- LiCe2NiS5 (Cmc21): DFT (r2SCAN) mean atomic volume 19.8 Å³/atom
- Ta3ErO9 (P2_1/m, #11): DFT (r2SCAN) mean atomic volume 11.6 Å³/atom
- Ga2At3 (I4_1/amd, #141): DFT (r2SCAN) mean atomic volume 37.8 Å³/atom
- Sc2DyRb3Te6 (C2/m, #12): r2SCAN+rVV10 mean atomic volume 34.6 Å³/atom
- SrGeN2 (I-42d, #122): DFT (r2SCAN) mean atomic volume 14.3 Å³/atom
- Ga2Se3 (I4_1md, #109): DFT-PBEsol mean atomic volume 27.5 Å³/atom [experiment: Ga2Se3 (Cc): volume = 24.56 Å³/atom (diffraction)]
- AlAu (P2_13, #198): EAM (force field) mean atomic volume 17.5 Å³/atom
- Ti5NbC3 (C2/m): DFT (r2SCAN) mean atomic volume 13.3 Å³/atom
- wolframite-type TaScO4 (P2/c, #13), -0.75% biaxial strain in the (010) plane: hybrid DFT (HSE06) mean atomic volume 11.5 Å³/atom
- GaFeMnV (F-43m, #216), +3.6% uniaxial strain along [111]: rVV10 mean atomic volume 12.3 Å³/atom
- Pb3SnRh2 (Fmm2, #42): DFT (r2SCAN) mean atomic volume 21.6 Å³/atom
- Na2BaTc2O11P2 (R32, #155): hybrid DFT (HSE06) mean atomic volume 12.6 Å³/atom
- LiGeBr3 (R3c, #161): r2SCAN+rVV10 mean atomic volume 27.6 Å³/atom
- Ga2InAg3Pd3Pt3 (Cmm2, #35): PET-MAD-S 1.6 (machine-learned potential) mean atomic volume 15.9 Å³/atom
- Fe2KS3 (Cmcm, #63): DFT (r2SCAN) mean atomic volume 23.0 Å³/atom [experiment: volume = 22.51 Å³/atom (diffraction)]
- C2CuN2Se2 (C2/m), at 1 GPa: rVV10 mean atomic volume 17.5 Å³/atom
- Rb2SbOF5 (I4mm, #107): DFT (r2SCAN) mean atomic volume 18.9 Å³/atom
- Sc2CuSi2 (P4/mbm): DFT (r2SCAN) mean atomic volume 16.5 Å³/atom
- MoNb3W4 (Cm, #8): hybrid DFT (HSE06) mean atomic volume 16.3 Å³/atom
- H4MnO2Cl2 (C2/m): DFT (r2SCAN) (remark: not the ground state) mean atomic volume 12.8 Å³/atom [experiment: volume = 13.22 Å³/atom (diffraction)]
- Na2CeUS4 (P2/m): DFT (r2SCAN) mean atomic volume 24.5 Å³/atom
- ScIr3B4 (P63/m): DFT (r2SCAN) mean atomic volume 10.8 Å³/atom [experiment: volume = 10.69 Å³/atom (diffraction)]
- GaY8As3Se4 (R-3m, #166): DFT (r2SCAN) mean atomic volume 24.6 Å³/atom
- Y5LaTe6 (C2/m, #12): r2SCAN+rVV10 mean atomic volume 29.7 Å³/atom